With PBEsol, we obtain for trigonal CaAl₂Ge₂O₈ [P3̄] (remark: without LO-TO splitting) an ω_max(Γ) of 1054 cm^-1. With PET-OMAD-S (machine-learned potential), we obtain for Hf3TiC4 [Pm-3m] (remark: without LO-TO splitting) an ω_max(Γ) of 593 cm^-1. With r2SCAN, we obtain for rhombohedral ordered MgS₀.₅Se₀.₅ [R3̄m] (-1% (0001) biaxial strain) (remark: without LO-TO splitting) an ω_max(Γ) of 357 cm^-1. With AM05, we obtain for tetragonal RbLaF₄ [P4/mmm] (remark: without LO-TO splitting) an ω_max(Γ) of 362 cm^-1. Calculations on Y4Ga2O [I4/mmm] with PBEsol (remark: without LO-TO splitting) yield an ω_max(Γ) of 483 cm^-1. With PBEsol, we obtain for Mg2AlSi2 [Immm] (remark: without LO-TO splitting) an ω_max(Γ) of 435 cm^-1. Calculations on AlNbO4 [F-43m] with PBEsol (remark: without LO-TO splitting) yield an ω_max(Γ) of 1014 cm^-1. With PBEsol, we obtain for cubic VIr [Pm3̄m] (remark: without LO-TO splitting) an ω_max(Γ) of 180 cm^-1. With PBEsol, we obtain for cubic ZnPd₂Cu [Fm3̄m] (ε_biax = +1.6% in the (110) plane, all other strains zero) (remark: without LO-TO splitting) an ω_max(Γ) of 210 cm^-1. In experiments on SiS2 (bulk chain structure of edge-sharing tetrahedra, Ibam), the highest zone-centre phonon is 630 cm⁻¹ (Raman). With HSE06+D3, we obtain for CdI2-type SiS₂ [P3̄m1] (remark: without LO-TO splitting) an ω_max(Γ) of 595 cm^-1. Calculations on monoclinic HfSiGe₂O₈ [C2/m] with PBEsol (remark: without LO-TO splitting) yield an ω_max(Γ) of 826 cm^-1. With PET-OMAD-S (machine-learned potential), we obtain for rhombohedral In₂Ga₅PBi₆ [R3m] (remark: without LO-TO splitting) an ω_max(Γ) of 318 cm^-1.